First-principles data

Compound	Space group	System	Theory	Calculated E_gap [eV]	expt.
FeCoNi3	Imm2	-	PBEsol+DMFT	0.00	-
CsKSb2STe2Se	P1	-	DFT-HSE06	1.89	-
LaY2Ta3O12	C2/c	-	DFT-HSE06	5.72	-
BaReO4	I41/a	-	DFT-HSE06	1.96	-
Na5V2N5	C2/m	-	DFT-HSE06	2.54	-
In2Ti3Se6	P-1	-	DFT-HSE06	0.11	-
Sr2Pd12Si7	P-6	-	DFT-HSE06	0.00	-
α-diantimony tetroxide	-	-	DFT-HSE06	3.33	band gap 3.26 eV (powder, UV-vis absorption at room temperature)
ScAuIn	P-6m2	-	HISS	0.00	-
In2HfCl2Br4	C2/m	(110) surface, 11.7-Å-thick slab	DFT-HSE06	3.58	-
Ru2VSi	Fm-3m	no spin	DFT-r2SCAN	0.00	-
ordered Ta1.5Nb0.5CN	P-6m2	(11-20) surface, 4.5-Å-thick slab	DFT-HSE06	0.00	-
barium metatantalate	P63/mcm	-	DFT-r2SCAN	4.81	BaTa2O6 (orthorhombic): band gap 4.1 eV
Ca3NiN	Cmcm	-	DFT-r2SCAN	0.00	-
K2CdSnS4	I-4	-	HISS	3.46	K2CdSnS4 (monoclinic): band gap 2.2 eV
Ca2Al2Se5	P-3m1	-	HSE12s	1.76	-